At the HSE06+SOC level, holes in C<sub>2</sub>H<sub>8</sub>Li<sub>2</sub>N<sub>10</sub>O<sub>3</sub> in P-1, #2 (remark: The holes are so heavy that they may hop rather than move in bands, which the calculation assumes) shows a Seebeck coefficient at 900 K (doping 1e+18 per cm³) of 778 μV/K, a Seebeck coefficient at 900 K (doping 1e+19 per cm³) of 580 μV/K, a Seebeck coefficient at 900 K (doping 1e+20 per cm³) of 381 μV/K and a Seebeck coefficient at 900 K (doping 1e+21 per cm³) of 180 μV/K. According to DFT-PBEsol, a neutral O vacancy (V<sub>O</sub>) (2-fold site) in Hg<sub>2</sub>Sb<sub>2</sub>O<sub>7</sub> pyrochlore (44-atom simulation cell, with respect to the elemental phases) has a formation energy of 2.94 eV. According to HSE12s+SOC, LaYCu<sub>2</sub>Si<sub>2</sub> (11-20) in P-3m1, #164 (4.1 Å thin film) has a calculated band gap of 0.00 eV. According to DFT (r2SCAN), CaYIrGa in Amm2, #38 has a nearest neighbours (Ir–Ga) of 2.52 Å, a nearest neighbours (Y–Ir) of 2.97 Å and a nearest neighbours (Ca–Ga) of 3.04 Å. At the DFT (r2SCAN) level, YRuCu in Imma, #74 shows a states at the Fermi level of 0.56 per eV per atom. According to r²SCAN+rVV10, C<sub>5</sub>H<sub>4</sub>N<sub>2</sub>O<sub>5</sub>Sr in P2<sub>1</sub>/c, #14 has a calculated band gap of 3.85 eV. At the hybrid DFT (HSE06) level, CrMoNi<sub>8</sub> in P4/m, #83 shows a volume of 10.8 Å³ per atom. According to r²SCAN+D3(BJ)-ATM, CsLiI<sub>2</sub> in Immm, #71 has a mean electronic relative permittivity of 2.931 and a long-wavelength refractive index (mean over directions) of 1.712. At the DFT (r2SCAN) level, CaNbO<sub>4</sub> (110) in P-1, #2 shows a surface energy of 0.63 J/m². According to BEEF-vdW, rock-salt YSb in Fm-3m has an elastic constant C33 of 142 GPa, an elastic constant C44 of 23.7 GPa and an elastic constant C66 of 23.7 GPa. According to PET-MAD-S 1.6 (machine-learned potential), La<sub>2</sub>STe<sub>2</sub> (010) in Cmc2<sub>1</sub>, #36 (8.8 Å thin film) has a surface energy of 0.82 J/m². According to DFT (r2SCAN), PtCu<sub>4</sub>Zn<sub>5</sub> in P4/mmm, #123 has a reflectance (450 nm) of 35 %, a reflectance (550 nm) of 78 %, a reflectance (633 nm) of 85 % and a reflectance (650 nm) of 85 %. According to r²SCAN+U+rVV10, Mn<sub>3</sub>GeBr<sub>8</sub> in R-3m, #166 has a bulk over shear modulus of 1.90, a longitudinal sound speed of 2.86 km/s, a transverse sound speed of 1.59 km/s, a mean sound speed of 1.77 km/s, a Debye temperature of 175 K and a minimum lattice thermal conductivity of 0.37 W/(m K). At the r²SCAN+rVV10 level, ZrS (20-21) in P6<sub>3</sub>/mmc, #194 shows a surface energy of 1.53 J/m². According to r²SCAN+rVV10, BaCa<sub>2</sub>PbI<sub>8</sub> in P2/m, #10 has a nearest neighbours (Ca–I) of 3.12 Å, a nearest neighbours (Pb–I) of 3.21 Å and a nearest neighbours (Ba–I) of 3.39 Å. According to r²SCAN+rVV10, Cu (111) on top of Li<sub>3</sub>P (10-10), lattice match 2 (remark: this method failed a lab check: work of separation) has a work of separation of 1.08 J/m². At the DFT (r2SCAN) level, the (10-12) surface of K2BaCaNb2O8 in P-3m1 shows a surface energy of 0.62 J/m². At the DFT (r2SCAN) level, Nb4Ru in C2/m shows a mean Bader charge (Nb) of 0.31 e and a mean Bader charge (Ru) of -1.22 e. At the DFT (r2SCAN) level, MoNiP<sub>2</sub> in P6<sub>3</sub>/mmc, #194 (spin-orbit: if heavy) shows a phonon-limited resistivity at 300 K along the best direction in r2SCAN, with any correction for spin-orbit coupling of 21.55 μΩ cm, a ratio of the highest to the lowest resistivity by direction in r2SCAN, with any correction for spin-orbit coupling of 1.02, a phonon-limited resistivity at 77 K by Ziman's formula of 2.48 μΩ cm, a rise of the phonon-limited resistivity with temperature at 300 K in r2SCAN, with any correction for spin-orbit coupling of 0.392 % per K, a Drude lifetime of the electrons at 300 K in r2SCAN, with any correction for spin-orbit coupling of 19.6 fs and a plasma energy in r2SCAN, with any correction for spin-orbit coupling of 3.39 eV. At the r²SCAN+rVV10 level, La6PtS5 in C2/m shows a mean Bader basin volume (La) of 22.4 Å³, a mean Bader basin volume (Pt) of 34.4 Å³ and a mean Bader basin volume (S) of 28.1 Å³. At the DFT (r2SCAN) level, Ba<sub>2</sub>Ca in R-3m, #166 shows a permittivity at 633 nm (ε1) of -6.4 and a permittivity at 633 nm (ε2) of 9.6. At the r²SCAN+rVV10 level, NaPaSe<sub>2</sub> in R-3m, #166 shows a states at the Fermi level per eV per atom of its element (Pa 6d) of 0.38, a states at the Fermi level per eV per atom of its element (Pa 5f) of 1.15 and a states at the Fermi level per eV per atom of its element (Se 4p) of 0.046. According to r²SCAN+rVV10, cubic perovskite BaZrS<sub>3</sub> has a calculated least direct gap of 1.19 eV. As measured, BaZrS3 (Pnma) has a band gap of 1.88 eV (powder, diffuse reflectance). According to DFT (r2SCAN), AgAsF<sub>6</sub> in R-3, #148 has an electron mass (in the ab plane) of 0.66 m_e and an electron mass (along c) of 0.61 m_e.